crystal; symmetry; case; theory; remark; total magnetic moment per atom [μ_B/atom]; experiment
C24H32CoN10O10; P-1; -; r2SCAN+rVV10; -; 0.04; -
V-W-Al compound V3W3Al2; Pmm2; -; DFT-r2SCAN; -; 0.09; -
TcSi7O16; P1; -; DFT-r2SCAN; the magnetic order is undecided; 0.04; -
lanthanum manganese rhodium silicide LaMnRhSi2; I-4m2; -; DFT-r2SCAN; -; 0.00; -
Co-Pt-Cu-Al compound CoPtCuAl3; Pmm2; -; DFT-r2SCAN; -; 0.32; -
Mg-Pd-Sn compound MgPd2Sn; I4/mmm; -; DFT-r2SCAN; -; 0.00; -
Hf-Co-Ni compound Hf2CoNi; P4/mmm; -; DFT-r2SCAN; -; 0.00; -
calcium magnesium tin nitride Ca2Mg6SnN6; R-3; -; DFT-r2SCAN; -; 0.00; -
Mn-Fe compound MnFe4; Fmmm; -; DFT-r2SCAN; -; 0.00; -
AcAmB12; P4/mmm; -; DFT-r2SCAN; -; 0.00; -
zirconium titanium vanadium sulfide Zr2TiVS8; P-3m1; at 1 GPa; r2SCAN+D3(BJ); -; 0.08; -
Ce-Pt compound CePt; Cmcm; -; SCAN; in its own antiferromagnetic order; 0.00; -
Zr-Ta-Co compound ZrTaCo2; Pmmn; -; DFT-PBEsol; -; 0.00; -
Sr3LuFeO6; R-3c; -; r2SCAN+U; -; 0.00; -
LiCoPO4 (lithium cobalt phosphate); C2/c; -; r2SCAN+U; -; 0.00; LiCoPO4 (olivine, orthorhombic, Pnma): saturation moment per atom = 0.5143 μB (along b, pulsed-field magnetization)
rubidium barium plutonium oxide Rb4BaPu3O12; R-3; -; r2SCAN+U; -; 0.30; -
TaPd12Au3; P4/mmm; -; DFT-r2SCAN; -; 0.07; -
scandium cobalt antimonide Sc6CoSb2; P-62m; -; DFT-r2SCAN; -; 0.37; -
LiSmSe2; R-3m; -; DFT-r2SCAN; 4f moments left out; 0.00; -
Ti-W-Re-Au compound TiWReAu; P4/nmm; -; DFT-r2SCAN; -; 0.00; -
thallium yttrium neptunium telluride Tl3YNp2Te6; C2/m; -; r2SCAN+rVV10; -; 0.67; -
erbium nickel zinc silicide ErNiZnSi2; P4/nmm; -; DFT-r2SCAN; 4f moments left out; 0.00; -
thallium vanadium oxide Tl2VO3; P21/m; -; r2SCAN+U; the magnetic order is undecided; 0.17; -
AgCdInS3; Cm; -; r2SCAN+rVV10; -; 0.00; -